Laboratory data

As measured, DyCuAs2 (P4/nmm, 8 atoms per cell, 295 K, diffraction) is found to have a cell volume V of 148.5 Å³.
As measured, C9H11ClN2O (P-1, Z = 2, 293 K, diffraction) is found to have a cell volume V of 499.7 Å³.
As measured, Ce2Mn3Cu9P7 (P-6, Z = 1, 173 K, X-ray diffraction) is found to have a cell volume V of 312.6 Å³.
BaFe2O4 (Cmc21, Z = 8, diffraction) was studied experimentally, and its cell volume V equals 862.5 Å³.
As measured, ErSiIr (Pnma, 12 atoms per cell, diffraction) is found to have a cell volume V of 208.5 Å³.
As measured, KZnF3 (perovskite, Pm-3m, Z = 1, cubic perovskite cell) is found to have a cell volume V of 66.92 Å³.
As measured, KErS2 (α-NaFeO2 type, R-3m, hexagonal axes, 12 atoms per cell, X-ray diffraction) is found to have a cell volume V of 300.6 Å³.
Pr4CoMg (F-43m, Z = 16, X-ray diffraction) was studied experimentally, and its cell volume V equals 2741 Å³.
Mn3GaN (Pm-3m, 5 atoms per cell, diffraction) was studied experimentally, and its cell volume V equals 59.23 Å³.
As measured, Zr (hcp, P63/mmc, 2 atoms per cell) is found to have a cell volume V of 46.69 Å³.
Gd2BrC (P63/mmc, 8 atoms per cell) was studied experimentally, and its cell volume V equals 176.4 Å³.
BaS (rock salt, Fm-3m, Z = 4, 298 K) was studied experimentally, and its cell volume V equals 256 Å³.